Nd-Mg compound NdMg3 in Fm-3m, #225 / r2SCAN / interband ε2 (0.5 eV): 1.6 / interband ε2 (0.75 eV): 12 / interband ε2 (1 eV): 25 / interband ε2 (1.25 eV): 33 / interband ε2 (1.5 eV): 25 / interband ε2 (2 eV): 17
Ce3AgGeS7 in P63, #173, T = 300 K / r2SCAN / lattice thermal conductivity within one 100 nm grain (a): 0.98 W/(m K) / lattice thermal conductivity within one 100 nm grain (b): 0.98 W/(m K) / lattice thermal conductivity within one 100 nm grain (c): 2.1 W/(m K)
Ca-Cu-Au compound Ca2CuAu7 in P-4m2, #115 / r2SCAN / plasma frequency: 4.77 eV / rms Fermi velocity: 6.53 ×10⁵ m/s / resistivity times mean free path: 16.4 ×10⁻¹⁶ Ω m² / lowest plasma frequency: 4.22 eV / highest plasma frequency: 5.72 eV / resistivity times mean free path along best axis: 10.6 ×10⁻¹⁶ Ω m²
C8H28Cl8N4O2Sn in P-1, #2 / r2SCAN+rVV10 / distance to the next valence band: 0.00 eV
Y3Mn2N6 (yttrium manganese nitride) in I4/mmm, #139 / r2SCAN / plasma frequency: 3.26 eV / rms Fermi velocity: 4.42 ×10⁵ m/s / resistivity times mean free path: 21.9 ×10⁻¹⁶ Ω m² / lowest plasma frequency: 0.25 eV / highest plasma frequency: 3.99 eV / resistivity times mean free path along best axis: 14.6 ×10⁻¹⁶ Ω m²
Sc2ZrAgCu2Al3 in Amm2, #38 / r2SCAN / resistivity at 300 K: 44.8 μΩ cm
Co-Pt compound Co12Pt17 in I-43m, #217 / r2SCAN / bulk modulus: 237 GPa
Li2O in P-6 / r2SCAN / volume: 7.7 Å³ per atom [lab value: Li2O (Fm-3m): volume 8.23 Å³/atom (diffraction)]
Fddd RuAl2 (101) on a Pbcm TlF (100) substrate / r2SCAN+rVV10 / work of separation: 0.55 J/m² / shortest distance across: 2.74 Å / interface dipole: 1.27 eV
P6/mmm SrPd5 (0001) on a P63/mmc Na3Sb (0001) substrate / r2SCAN+rVV10 (remark: this method failed a lab check: work of separation) / work of separation: 2.07 J/m²
Rh3Zn2Si2 (rhodium zinc silicide) in R-3m, #166 / r2SCAN / field gradient Vzz (Zn): -3.30 ×10²¹ V/m² / field gradient's asymmetry (Zn): 0.00 / quadrupole coupling size (Zn): 9.73 MHz / highest NQR line (Zn): 2.92 MHz / field gradient Vzz (Si): 4.17 ×10²¹ V/m² / field gradient's asymmetry (Si): 0.00
V3InC (vanadium indium carbide) in Cmcm, #63 / r2SCAN / shear modulus: 83.3 GPa / Young's modulus: 210 GPa / Poisson ratio: 0.26 / density: 6.79 g/cm³ / hydrostatic bulk modulus: 141 GPa / universal anisotropy index: 0.40
Y-Pt-Zn-Al compound YPt4Zn2Al in R-3m, #166 / r2SCAN / reflectance (450 nm): 55 % / reflectance (550 nm): 62 % / reflectance (633 nm): 67 % / reflectance (650 nm): 68 %
Ta-Ir compound TaIr in Pnma, #62 / HSE06 (remark: doubtful: it includes the strain energy of another functional's geometry) / energy relative to the P4/mmm structure: -14.26 meV/atom
W-Mn-Ir compound WMnIr2 in P4/mmm, #123 / r2SCAN / interband ε2 (3 eV): 31 / interband ε2 (5 eV): 11
Sc-Mn compound Sc3Mn in Cmcm, #63 / r2SCAN + spin-orbit coupling / magnetic anisotropy constant: 0.25 MJ/m³ / magnetic anisotropy energy: 0.14 meV per magnetic atom